potassium platinum bromide K$_{2}$PtBr$_{4}$ (#123), +1% biaxial strain in the (001) plane / r2SCAN / strain energy: 0.550 meV atom⁻¹ / mean in-plane stress σ$_{∥}$ (positive = tensile): 0.289 GPa
H$_{3}$OCl$_{3}$ (#160) / r2SCAN+rVV10 / D$_{calc}$: 1.36 g cm⁻³ / E$_{hull}$ (compound itself excluded from the hull): 47 meV atom⁻¹ / cohesive energy per atom: 2.67 eV per atom
nickel fluoride NiF$_{3}$ (#14) / r2SCAN+U / E$_{form}$: -1.84 eV per atom
beryllium boride Be$_{4}$B (#124) / r2SCAN+rVV10 / magnetization M: 0.00 μB/atom
orthorhombic V$_{2}$O$_{5}$ (#59) / r2SCAN+rVV10 / V/N: 12.3 Å3/atom [measured: volume = 12.80 Å³/atom (292 K, diffraction)]
InAlO3 (R32) / PBEsol / elastic stiffness coefficient c$_{13}$: 121.3 GPa / elastic stiffness coefficient c$_{33}$: 293.7 GPa / elastic stiffness coefficient c$_{44}$: 82.99 GPa
Li$_{5}$Zr$_{2}$ intermetallic (#166) / LDA / V/N: 18.3 Å3/atom
NaCuO (I4/mmm) / r2SCAN (remark: without LO-TO splitting) / highest optical phonon frequency at Γ: 606 cm^-1
Na2CuP (Cmcm) / r2SCAN / D$_{calc}$: 3.01 g cm⁻³ / E$_{hull}$ (compound itself excluded from the hull): -37 meV atom⁻¹ / cohesive energy per atom: 2.83 eV per atom
Ag2CuAsS4 (Pmn21), temperature: 300 / r2SCAN / fractional four-phonon contribution to the inverse lifetime of heat-carrying phonons at 300 K from Boltzmann transport theory at the r2SCAN level: 27 % / phonon MFP at 50% of cumulative κ$_{L}$ at 300 K from the Boltzmann transport equation with r2SCAN: 23.0 nm
molybdenum indium selenide Mo$_{3}$InSe$_{3}$ (#176) / LDA / V/N: 20.6 Å3/atom
YPd intermetallic (#63) / phonons alone in r2SCAN, at 300 K / electronic mean free path ℓ at T = 300 K calculated with r²SCAN: 8.6 nm